Computed values

With r2SCAN+rVV10, we obtain for rhodium(V) fluoride (RhF5) in C2/c a maximum integrated spin magnetization within an atomic sphere of 0.92 Bohr magnetons and an energy of the lowest competing magnetic order relative to the lowest altermagnetic order of -1.5 meV per magnetic atom.
Calculations on CrH5Na2 in Pnma with r²SCAN yield a maximum integrated spin magnetization within an atomic sphere of 2.07 Bohr magnetons and an energy of the lowest competing magnetic order relative to the lowest altermagnetic order of -54 meV per magnetic atom.
Calculations on FeGa2Hf3Ta3 in P-62m with r²SCAN yield a maximum integrated spin magnetization within an atomic sphere of 0.45 Bohr magnetons.
With r²SCAN, we obtain for FeMn3Ta2 in R-3m a maximum integrated spin magnetization within an atomic sphere of 2.29 Bohr magnetons.
Calculations on Al5FeRu6 in Cmmm with r²SCAN yield a maximum integrated spin magnetization within an atomic sphere of 2.88 Bohr magnetons.
Calculations on BaBiEu2Na3Sb2 in Amm2 with r2SCAN+rVV10 yield a maximum integrated spin magnetization within an atomic sphere of 6.97 Bohr magnetons and an energy of the lowest competing magnetic order relative to the lowest altermagnetic order of -2.0 meV per magnetic atom.
With r2SCAN+U, we obtain for Ag3Cs4CuF12 in Im-3m a maximum integrated spin magnetization within an atomic sphere of 1.13 Bohr magnetons.
Calculations on Rb2PtAuO4 in Amm2 with r²SCAN yield a maximum integrated spin magnetization within an atomic sphere of 0.34 Bohr magnetons.
Calculations on Sr2FeTaO6 in P21/c with r2SCAN+U yield a maximum integrated spin magnetization within an atomic sphere of 4.03 Bohr magnetons and an energy of the lowest competing magnetic order relative to the lowest altermagnetic order of -17 meV per magnetic atom.
With r²SCAN, we obtain for CCoLu in P4_2/mmc a maximum integrated spin magnetization within an atomic sphere of 1.31 Bohr magnetons and an energy of the lowest competing magnetic order relative to the lowest altermagnetic order of -136 meV per magnetic atom.
With r2SCAN+rVV10, we obtain for MnRhBi3 in Cmmm a maximum integrated spin magnetization within an atomic sphere of 4.20 Bohr magnetons.
Calculations on Ca2MgIrO6 in C2/m with r²SCAN yield a maximum integrated spin magnetization within an atomic sphere of 1.13 Bohr magnetons.
Calculations on CaAgCuF6 in P-1 with r2SCAN+U yield a maximum integrated spin magnetization within an atomic sphere of 0.80 Bohr magnetons and an energy of the lowest competing magnetic order relative to the lowest altermagnetic order of -11 meV per magnetic atom.
With r2SCAN+U, we obtain for Fe2MoO9Sr3 in P-3m1 a maximum integrated spin magnetization within an atomic sphere of 3.85 Bohr magnetons.
With r2SCAN+U, we obtain for K2MnF4 in I4/mmm a maximum integrated spin magnetization within an atomic sphere of 4.22 Bohr magnetons. In experiments on it, the ordered moment is 4.5 μB (tetragonal, for Mn, neutron diffraction).
With r2SCAN+U, we obtain for F6Ga2Mn in C2/c a maximum integrated spin magnetization within an atomic sphere of 4.26 Bohr magnetons.
Calculations on monostrontium ruthenate (SrRuO3) in Cmcm with r²SCAN yield a maximum integrated spin magnetization within an atomic sphere of 1.02 Bohr magnetons and an energy of the lowest competing magnetic order relative to the lowest altermagnetic order of -58 meV per magnetic atom. Measurements on SrRuO3 (Pnma) find an ordered moment of 1.4 μB (for Ru, neutron powder diffraction).
With r²SCAN, we obtain for MnNi5S in P4/mmm a maximum integrated spin magnetization within an atomic sphere of 3.78 Bohr magnetons.
Calculations on CaMg6NiO8 in P4/mmm with r2SCAN+U yield a maximum integrated spin magnetization within an atomic sphere of 1.64 Bohr magnetons.
Calculations on BiI6MnRb in P312 with r2SCAN+U+rVV10 yield a maximum integrated spin magnetization within an atomic sphere of 4.63 Bohr magnetons.
With r2SCAN+rVV10, we obtain for TlCmTe2 in R-3m a maximum integrated spin magnetization within an atomic sphere of 6.85 Bohr magnetons.
Calculations on CoNiZn2 in I4/mmm with r²SCAN yield a maximum integrated spin magnetization within an atomic sphere of 1.76 Bohr magnetons.
Calculations on CoO6TeZn2 in C2/c with r2SCAN+U yield a maximum integrated spin magnetization within an atomic sphere of 2.60 Bohr magnetons.
Calculations on skutterudite As12CeOs4 with r²SCAN yield a maximum integrated spin magnetization within an atomic sphere of 0.73 Bohr magnetons.
With r²SCAN, we obtain for CoMn2Rh in Imm2 a maximum integrated spin magnetization within an atomic sphere of 3.66 Bohr magnetons.
With r2SCAN+U+rVV10, we obtain for Cl6CoCsMn in C2 a maximum integrated spin magnetization within an atomic sphere of 3.80 Bohr magnetons.
With r²SCAN, we obtain for CrGaS3 in C2/c a maximum integrated spin magnetization within an atomic sphere of 2.74 Bohr magnetons.
Calculations on O3VY in Imma with r2SCAN+U yield a maximum integrated spin magnetization within an atomic sphere of 1.50 Bohr magnetons and an energy of the lowest competing magnetic order relative to the lowest altermagnetic order of -44 meV per magnetic atom. Experimentally, O3VY (phase not stated) has an ordered moment of 1 μB (for V, C-type phase between 77 and 116 K, noncollinear, neutron scattering).
Calculations on CoHfMnZr in F-43m with r²SCAN yield a maximum integrated spin magnetization within an atomic sphere of 1.26 Bohr magnetons.
Calculations on Mn8Ge in Fmmm with r²SCAN yield a maximum integrated spin magnetization within an atomic sphere of 3.80 Bohr magnetons.
With r2SCAN+rVV10, we obtain for Cr2TaS6 in C2/m a maximum integrated spin magnetization within an atomic sphere of 2.41 Bohr magnetons.
With r²SCAN, we obtain for V2NiPt3 in Pmm2 a maximum integrated spin magnetization within an atomic sphere of 0.76 Bohr magnetons.